Ac2AgCd (Fm-3m, no. 225) / linear response in PBEsol / EPC constant λ 0.72
RbTl2BSe3 (P21) / r2SCAN+rVV10 / density ρ 6.17 g cm⁻³ / formation energy ΔEcp relative to the most competing phases 9 meV atom⁻¹ / cohesive energy (E_coh) 3.47 eV per atom
rock-salt TiN (Fm-3m), -3.6% uniaxial strain along [110], other dimensions held / SevenNet-0 (machine-learned potential) / softest optical mode frequency at q = 0 (negative if unstable) 497.1 cm-1
CsMgPo3 (Cmcm, no. 63) / r2SCAN+rVV10 / V/N 40.1 Å3/atom
Rb3Mn2Br7 (P63, no. 173) / r2SCAN+U+rVV10 / density ρ 3.66 g cm⁻³ / formation energy ΔEcp relative to the most competing phases 23 meV atom⁻¹
Cs2CoMn2S4 (I-42d, no. 122) / r2SCAN meta-GGA (remark: the magnetic order is undecided) / magnetization M 0.78 Bohr magnetons per atom
LiSbTe2 (R-3m, no. 166) / rSCAN / heat of formation -0.50 eV per atom
Lu2Hf5Zr2C (P-3m1) / r2SCAN meta-GGA / heat of formation -0.13 eV per atom
PbYBiSe4 (P2/m, no. 10) / r2SCAN+rVV10 / V/N 29.9 Å3/atom
LaLiSi3 (I4mm, no. 107) / r2SCAN meta-GGA / softest optical mode frequency at q = 0 (negative if unstable) -96.84 cm-1
calcite-type ScBO3 (R-3c, no. 167) / DFT (PBEsol) / V/N 10.0 Å3/atom [expt.: volume = 9.93 Å³/atom (diffraction)]
Pb2InSe2Cl (P63mc, no. 186) / r2SCAN+rVV10 / theoretical band gap 0.45 eV
Cs2MnCl6 (Fm-3m, no. 225) / r2SCAN+rVV10 / magnetization M 0.00 Bohr magnetons per atom
TiTaRu2 (P4/mmm) / DFT (PBEsol) / Debye temperature (elastic) 357.1 K
Mg3VO4 (P2/c, no. 13), double counting: following, kelvin: 600 / PBEsol+DMFT at 600 K, paramagnetic / DMFT gap in the paramagnetic phase 3.6 eV / max. long-lived local moment mz (DMFT, PM phase) 2.9 μ_B / largest single-axis instantaneous local moment from dynamical mean-field theory 2.98 μ_B
TeO2 (Pbcn, no. 60) / DFT (PBE) / magnetization M 0.00 Bohr magnetons per atom